Calculated properties

HSE06 hybrid DFT predicts that S3 Sb1 Y1 (P2<sub>1</sub>/m, monoclinic) has an electronic permittivity of 8.65, a refractive index of 2.94, a birefringence of 0.360, a reflectance below the gap of 0.243 and an electronic polarisability of 19.7 Å³ per formula unit.

r2SCAN meta-GGA predicts that Ca4 O6 Pd1 (R-3c, rhombohedral) has a highest mode slope of 5.1 cm-1/GPa, a highest mode Gruneisen parameter of 1.02, a least Gruneisen parameter of modes from 50 cm-1 of 0.66 and a bulk modulus of 119 GPa.

TPSS predicts that Mg2 Se1 Te5 Zn4 (P3m1, trigonal) has a calculated smallest direct gap of 0.972 eV.

r2SCAN meta-GGA predicts that InGa2AlSb4 (Amm2) has a volume of 31 Å³/atom.

HSE06 hybrid DFT gives Cs2RbRhF6 (R-3) (+1.5% shear strain between [11-20] and [0001]) a calculated band gap of 4.7 eV.

DFT (PBEsol) gives Ca4 Ge1 S5 (I4, tetragonal) (at 2 gigapascals) a lowest optical phonon at the zone centre (negative if imaginary) of 93.37 cm⁻¹, a mean electronic relative permittivity of 6.843, a long-wavelength refractive index (mean over directions) of 2.616 and a birefringence (extraordinary less ordinary index) of 0.174.

r2SCAN meta-GGA predicts that Ca2 N2 Ni1 Rh1 (Pmmm, orthorhombic) has an interband ε2 (0.5 eV) of 32, an interband ε2 (0.75 eV) of 14, an interband ε2 (1 eV) of 9.2, an interband ε2 (1.25 eV) of 6.2, an interband ε2 (1.5 eV) of 4.5 and an interband ε2 (2 eV) of 4.5.

a hybrid's calculation of manganese's light (HSE06 ΔSCF on r2SCAN+U's structure, scaled to measurement) gives Ca2BiO2(AsO4) (Cmc21) an energy of Mn²⁺'s emission of 1.93 eV.